DFT results

r2SCAN+U run on KMnGeF5 (space group C2/c) finished: conduction-band effective mass = 2.10 m_0
r2SCAN run on GeNb3(PO4)6 (space group R3) finished: spin splitting between the valence band edges = 3.56 eV, energy of the other spin channel's band edge above the conduction band minimum = 0.20 eV
HSE06 with spin–orbit coupling run on Sr2AlSiP (space group P2_1/m), electron transport finished: Seebeck coefficient S at T = 600 K and doping concentration 1e+18 cm⁻³ = -622 μV K⁻¹, Seebeck coefficient S at T = 600 K and doping concentration 1e+19 cm⁻³ = -433 μV K⁻¹, Seebeck coefficient S at T = 600 K and doping concentration 1e+20 cm⁻³ = -239 μV K⁻¹, Seebeck coefficient S at T = 600 K and doping concentration 1e+21 cm⁻³ = -76 μV K⁻¹
r2SCAN+U shifted to the HSE06 gap run on Zn3MnFe8O16 (space group P-4m2) finished: refractive index for 589 nm light polarised normal to the c axis = 2.35, c-axis refractive index at 589 nm = 2.37
r2SCAN run on Mn2CoGe (manganese cobalt germanide) (space group F-43m), at 16 GPa (remark: doubtful) finished: unit-cell edge length a = 5.611 Å, mass per unit volume = 9.077 g cm⁻³, mean nearest-neighbour distance = 2.430 Å, minimum first-shell distance around Co = 2.430 Å, maximum distance from Co to its first-shell neighbors = 2.430 Å; vs experimental value: Mn2CoGe (F-43m) at ambient pressure: a = 5.8 Å (polycrystal, powder XRD)
BLYP run on YTaN2 (yttrium tantalum nitride) (space group R-3m), (10-10)-oriented surface, 4.6 Å film (remark: doubtful: it includes the strain energy of another functional's geometry) finished: surface energy σ = 1.8 J/m2
HISS run on Ti5Si (space group Cmmm) finished: density of states within about 0.4 eV of the Fermi energy = 0.603 states/eV per atom
r2SCAN with spin–orbit coupling run on Hg4As2O7 (space group Pnma) finished: spin splitting ΔEVB = 0.00 meV, valence-band spin-splitting constant = 0.00 eV Å, spin splitting of the conduction band = 0.00 meV, spin-splitting parameter α of the conduction band = 0.00 eV Å